Computed values

C15H11BF2N2 (space group C2/c) by r2SCAN+rVV10 -> zz component of the B electric-field-gradient tensor in its principal axis system 0.148 ×10²¹ V/m², η of the EFG at B 0.97, magnitude of e²qQ/h at the B site 0.145 MHz, highest-frequency B NQR line 0.083 MHz, zz component of the N electric-field-gradient tensor in its principal axis system 3.75 ×10²¹ V/m², η of the EFG at N 0.30
orthorhombic GaNiYGe2 (space group Cmmm) by r2SCAN -> zz component of the Ga electric-field-gradient tensor in its principal axis system 11.7 ×10²¹ V/m², η of the EFG at Ga 0.74, magnitude of e²qQ/h at the Ga site 48.5 MHz, highest-frequency Ga NQR line 26.4 MHz
rhombohedral ZnNi16Y2 (space group R3m) by r2SCAN -> zz component of the Zn electric-field-gradient tensor in its principal axis system 1.74 ×10²¹ V/m², η of the EFG at Zn 0.00, magnitude of e²qQ/h at the Zn site 5.15 MHz, highest-frequency Zn NQR line 1.54 MHz
hexagonal LiC6 (space group P6/mmm) by r2SCAN -> zz component of the Li electric-field-gradient tensor in its principal axis system 0.08 ×10²¹ V/m², η of the EFG at Li 0.00, magnitude of e²qQ/h at the Li site 0.079 MHz, highest-frequency Li NQR line 0.039 MHz, zz component of the C electric-field-gradient tensor in its principal axis system 0.91 ×10²¹ V/m², η of the EFG at C 0.06 [experimental value: quadrupole coupling 0.046 MHz (for Li, for ⁷Li, by nuclear magnetic resonance, on lithium-intercalated highly oriented pyrolytic graphite)]
CaBiO2(NO3) (space group Imm2) by r2SCAN+rVV10 -> zz component of the Ca electric-field-gradient tensor in its principal axis system 3.19 ×10²¹ V/m², η of the EFG at Ca 0.27, magnitude of e²qQ/h at the Ca site 3.15 MHz, highest-frequency Ca NQR line 0.669 MHz, zz component of the Bi electric-field-gradient tensor in its principal axis system 19.6 ×10²¹ V/m², η of the EFG at Bi 0.58
Sr2InIO6 (space group C2/m) by r2SCAN -> zz component of the Sr electric-field-gradient tensor in its principal axis system -5.34 ×10²¹ V/m², η of the EFG at Sr 0.50, magnitude of e²qQ/h at the Sr site 39.4 MHz, highest-frequency Sr NQR line 6.43 MHz, zz component of the In electric-field-gradient tensor in its principal axis system -1.56 ×10²¹ V/m², η of the EFG at In 0.02
rhombohedral Np3CrK3S8 (space group R-3m) by r2SCAN+rVV10 -> zz component of the K electric-field-gradient tensor in its principal axis system -2.25 ×10²¹ V/m², η of the EFG at K 0.05, magnitude of e²qQ/h at the K site 3.28 MHz, highest-frequency K NQR line 1.64 MHz, zz component of the Cr electric-field-gradient tensor in its principal axis system -0.90 ×10²¹ V/m², η of the EFG at Cr 0.00
SrPt6P2 (space group Pa-3) by r2SCAN -> zz component of the Sr electric-field-gradient tensor in its principal axis system -2.64 ×10²¹ V/m², η of the EFG at Sr 0.00, magnitude of e²qQ/h at the Sr site 19.4 MHz, highest-frequency Sr NQR line 3.24 MHz, zz component of the P electric-field-gradient tensor in its principal axis system -1.68 ×10²¹ V/m², η of the EFG at P 0.00